Simulation summary

formula & space group & case & measured & theory & SCPH atomic volume at 300 K using a machine learning interatomic potential [A^3/atom] & MLP-based SCPH phonon entropy S$_{ph}$ at 300 K [J/(mol K)] \\
\hline
Ba2AgSb & Fm-3m & temperature: 300 & - & PET-OMat, anharmonic (SCPH), at 300 K (on a structure that the potential relaxed and DFT didn't) & 37.61 & 220.8 \\
AgGeI$_{3}$ & No. 182 & temperature: 300 & - & PET-OMAD, anharmonic (SCPH), at 300 K (on a structure that the potential relaxed and DFT didn't) & 32.48 & 272.5 \\
Ag$_{2}$CaO$_{4}$ & No. 88 & temperature: 300 & - & PET-MAD, anharmonic (SCPH), at 300 K, on a structure that the potential relaxed and DFT didn't & 12.83 & 141.4 \\
half-Heusler TiNiSi & - & temperature: 300 & TiNiSi (Pnma): volume 13.19 Å³/atom (diffraction) & PET-OMAD, anharmonic (SCPH), at 300 K (on a structure that the potential relaxed and DFT didn't) & 14.16 & 65.4 \\
NaAlSe2 & I4/mcm & temperature: 300 & NaAlSe2 (C2/c): volume 24.88 Å³/atom (diffraction) & PET-MAD, anharmonic (SCPH), at 300 K, on a structure that the potential relaxed and DFT didn't & 23.77 & 140.8 \\
PbBrCl & Pmn21 & temperature: 300 & - & PET-OMAD, anharmonic (SCPH), at 300 K (on a structure that the potential relaxed and DFT didn't) & 31.41 & 147.9 \\
ZrGaAl2 & I4/mmm & temperature: 300 & - & PET-OMAD, anharmonic (SCPH), at 300 K, on a structure that the potential relaxed and DFT didn't & 17.19 & 113.2 \\
CsAlSiO$_{4}$ & No. 216 & temperature: 300 & CsAlSiO4 (Pna21): volume 16.22 Å³/atom (diffraction) & PET-MAD, anharmonic (SCPH), at 300 K, on a structure that the potential relaxed and DFT didn't & 16.82 & 136.5 \\
NaCuSe & No. 129 & temperature: 300 & volume 19.11 Å³/atom (diffraction) & PET-MAD, anharmonic (SCPH), at 300 K, on a structure that the potential relaxed and DFT didn't & 19.17 & 118.5 \\
ordered GaSb$_{0.5}$P$_{0.5}$ & No. 122 & temperature: 300 & - & PET-MAD, anharmonic (SCPH), at 300 K, on a structure that the potential relaxed and DFT didn't & 24.32 & 64.0 \\
HeCoF$_{3}$ & No. 140 & temperature: 300 & - & PET-OMat, anharmonic (SCPH), at 300 K, on a structure that the potential relaxed and DFT didn't & 11.69 & 129.0 \\
galena (lead sulfide) (PbS) & - & temperature: 300 & volume 25.86 Å³/atom (120 K, diffraction), standard entropy 91.2 J/(mol K) (298.15 K, evaluated compilation) & PET-MAD, anharmonic (SCPH), at 300 K, on a structure that the potential relaxed and DFT didn't & 27.33 & 91.0 \\
Th$_{3}$ScPb$_{3}$Bi & No. 160 & temperature: 300 & - & PET-OMat, anharmonic (SCPH), at 300 K, on a structure that the potential relaxed and DFT didn't & 32.67 & 389.6 \\
LuAcCl$_{6}$ & No. 174 & temperature: 300 & - & PET-OMat, anharmonic (SCPH), at 300 K (on a structure that the potential relaxed and DFT didn't) & 26.96 & 298.4 \\
Ti3PdPt2Ge3 & P3m1 & temperature: 300 & - & PET-OMAD, anharmonic (SCPH), at 300 K, on a structure that the potential relaxed and DFT didn't & 17.32 & 277.2 \\
NaAlSn & No. 129 & temperature: 300 & - & PET-OMAD, anharmonic (SCPH), at 300 K (on a structure that the potential relaxed and DFT didn't) & 25.48 & 114.9 \\
cesium germanium iodide (CsGeI3) & No. 221 & temperature: 300 & CsGeI3 (R3m): volume 42.79 Å³/atom (293 K, diffraction) & PET-OMAD, anharmonic (SCPH), at 300 K (on a structure that the potential relaxed and DFT didn't) & 41.47 & 299.0 \\
Mg3SiTe & R3m & temperature: 300 & - & PET-MAD, anharmonic (SCPH), at 300 K, on a structure that the potential relaxed and DFT didn't & 26.84 & 150.0 \\
LaZn$_{2}$Ga$_{2}$ & No. 139 & temperature: 300 & - & PET-OMat, anharmonic (SCPH), at 300 K, on a structure that the potential relaxed and DFT didn't & 20.31 & 198.0 \\
LiReIr4Zn2 & P-6m2, hexagonal & temperature: 300 & - & PET-OMAD, anharmonic (SCPH), at 300 K, on a structure that the potential relaxed and DFT didn't & 13.92 & 270.4 \\
boron phosphate (BPO4) & No. 82 & temperature: 300 & volume 10.38 Å³/atom (diffraction) & PET-MAD, anharmonic (SCPH), at 300 K, on a structure that the potential relaxed and DFT didn't & 10.71 & 61.8 \\
GeB$_{5}$O$_{7}$F$_{3}$ & No. 9 & temperature: 300 & - & PET-MAD, anharmonic (SCPH), at 300 K, on a structure that the potential relaxed and DFT didn't & 10.79 & 219 \\
LiSiBO$_{4}$ & No. 82 & temperature: 300 & volume 9.29 Å³/atom (diffraction) & PET-MAD, anharmonic (SCPH), at 300 K, on a structure that the potential relaxed and DFT didn't & 9.59 & 76.3 \\
NaCdSb & P63mc & temperature: 300 & - & PET-OMAD, anharmonic (SCPH), at 300 K (on a structure that the potential relaxed and DFT didn't) & 25.96 & 129.6 \\